Q: What does DFT-HSE06 give for ordered ZnTe₀.₅Se₀.₅ in R3m, No. 160?
A: The calculated direct gap E_g^dir is 1.51 eV.
As measured, ZnTe0.5Se0.5 (alloy, F-43m) has a band gap of 2.3 eV.

Task: estimate the RPBE result for melilite-type dicalcium magnesium disilicate.
Answer: calculated direct gap E_g^dir 4.98 eV

Q: What does r2SCAN+rVV10 give for KPb₂PuBr₈ in P2/m, No. 10?
A: The calculated direct gap E_g^dir is 1.03 eV and the calculated E_g^SOC is 0.82 eV.

Q: What does HSEsol give for OsAl₂ in Fddd, No. 70?
A: The calculated direct gap E_g^dir is 1.55 eV and the density ρ is 9.97 g/cm3.

Q: What does r2SCAN+rVV10 give for C7H6Cl2O3S in P-1?
A: The calculated direct gap E_g^dir is 2.60 eV.

Q: What does HSE06+D3 give for GaAsSe₃ in Cmc2₁, No. 36?
A: The calculated direct gap E_g^dir is 1.66 eV, the density ρ is 5.90 g/cm3 and the signed distance to the hull of all other phases (positive above) is 58 meV per atom.

Q: What does DFT-HSE06 give for disodium dichromate in P1̄, No. 2?
A: The calculated direct gap E_g^dir is 4.10 eV and the calculated E_g^SOC is 4.01 eV.

Q: What does DFT-HSE06 give for CoBO₃ in R3̄c, No. 167?
A: The calculated direct gap E_g^dir is 3.31 eV and the calculated E_g^SOC is 3.25 eV.

Task: estimate the DFT-HSE06 result for NdOI in P4/nmm, No. 129 (remark: 4f levels left out).
Answer: calculated direct gap E_g^dir 4.72 eV, calculated E_g^SOC 4.29 eV and calculated spin-orbit-corrected direct band-gap energy 4.39 eV

Task: estimate the DFT-HSE06 result for C15H9BrCrO3 in P-1.
Answer: calculated direct gap E_g^dir 3.73 eV and calculated E_g^SOC 3.69 eV

Task: estimate the DFT-HSE06 result for vacancy-ordered double perovskite rubidium hexachloropalladate(IV).
Answer: calculated direct gap E_g^dir 2.29 eV and calculated E_g^SOC 2.25 eV

Q: What does DFT-HSE06 give for Ag₂Cr₂USe₆ in C2/m, No. 12?
A: The calculated direct gap E_g^dir is 0.89 eV.

Task: estimate the DFT-HSE06 result for K₄HfO₄ in P1̄, No. 2.
Answer: calculated direct gap E_g^dir 4.42 eV, calculated E_g^SOC 4.36 eV and calculated spin-orbit-corrected direct band-gap energy 4.42 eV

Task: estimate the DFT-HSE06 result for C₁₆H₁₄INO in P2₁, No. 4.
Answer: calculated direct gap E_g^dir 4.17 eV, calculated E_g^SOC 4.13 eV and calculated spin-orbit-corrected direct band-gap energy 4.15 eV

Task: estimate the DFT-HSE06 result for La₂MgNiO₆ in C2/m, No. 12.
Answer: calculated direct gap E_g^dir 2.89 eV and calculated E_g^SOC 2.67 eV

Q: What does DFT-HSE06 give for BiMgCrO₅ in P2₁/c, No. 14?
A: The calculated direct gap E_g^dir is 1.84 eV and the calculated E_g^SOC is 1.84 eV.

Q: What does DFT-HSE06 give for C₁₇H₂₃Cl₂N₃O₂Zn in P1, No. 1?
A: The calculated direct gap E_g^dir is 3.99 eV and the calculated E_g^SOC is 3.82 eV.

Task: estimate the DFT-HSE06 result for C₁₀H₁₄O in Cmc2₁, No. 36.
Answer: calculated direct gap E_g^dir 5.18 eV and calculated E_g^SOC 5.18 eV

Q: What does r2SCAN+rVV10 give for Tl2Sc2TeS6 in C2/m?
A: The calculated direct gap E_g^dir is 1.87 eV and the calculated E_g^SOC is 1.33 eV.

Q: What does HSEsol give for MgZn3Se4 in I-42m?
A: The calculated direct gap E_g^dir is 2.62 eV, the calculated E_g^SOC is 2.48 eV, the density ρ is 4.80 g/cm3 and the signed distance to the hull of all other phases (positive above) is 17 meV per atom.

Task: estimate the DFT-HSE06 result for K₂PdC₂ in P3̄m1, No. 164.
Answer: calculated direct gap E_g^dir 2.30 eV and calculated E_g^SOC 2.19 eV
When it is measured, the smallest direct gap is 2.55 eV (powder, diffuse reflectance) and the optical gap is 2.55 eV (at the absorption edge's inflection point, at an unstated temperature, by diffuse reflectance, on a powder).

Task: estimate the DFT-HSE06 result for SiSeS in Ima2, No. 46.
Answer: calculated direct gap E_g^dir 3.48 eV and calculated E_g^SOC 3.20 eV

Task: estimate the r2SCAN+rVV10 result for MgIn2S4 in P-1.
Answer: calculated direct gap E_g^dir 2.24 eV

Q: What does DFT-r2SCAN give for OsCd₂H₆ in Fm3̄m, No. 225?
A: The calculated direct gap E_g^dir is 3.36 eV and the calculated E_g^SOC is 2.76 eV.